Ba2Ge2AsP3 in C2; DFT-PBEsol; calculated band gap 0.24 eV
rhombohedral LaAlO3 in R-3c, No. 167; PBE0; calculated band gap 6.21 eV [observed: band gap 5.6 eV (single crystal, optical measurement)]
orthorhombic La2TaO4Cl3 in Pmmn, No. 59; DFT (r2SCAN); calculated band gap 4.35 eV
trigonal CaMg2Sb2 in P-3m1, No. 164; hybrid DFT (HSE06); calculated band gap 1.35 eV
trigonal TaTi2O6 in P-31m, No. 162, (11-20) surface, 9.9 Å film; hybrid DFT (HSE06); calculated band gap 1.25 eV
orthorhombic Ce3Ge2Si in Cmcm, No. 63; hybrid DFT (HSE06); calculated band gap 0.00 eV
rhombohedral Rb4BiNp3S8 in R-3m, No. 166; hybrid DFT (HSE06); calculated band gap 1.61 eV
w-BN in P63mc, -4.5% uniaxial strain along [11-20]; GW (G0W0@PBEsol); calculated band gap 6.29 eV [observed: unstrained BN (phase not stated): band gap 6.0 eV (indirect)]
trigonal Sn2TiS2Se4 in P-3m1, No. 164; hybrid DFT (HSE06); calculated band gap 0.86 eV
Hg6SSe5 in P3m1; hybrid DFT (HSE06); calculated band gap 0.00 eV
MgSnF6 in R-3; DD-PBE0; calculated band gap 11.59 eV
orthorhombic Cs3RbOI2 in Immm, No. 71; DFT-PBEsol; calculated band gap 0.94 eV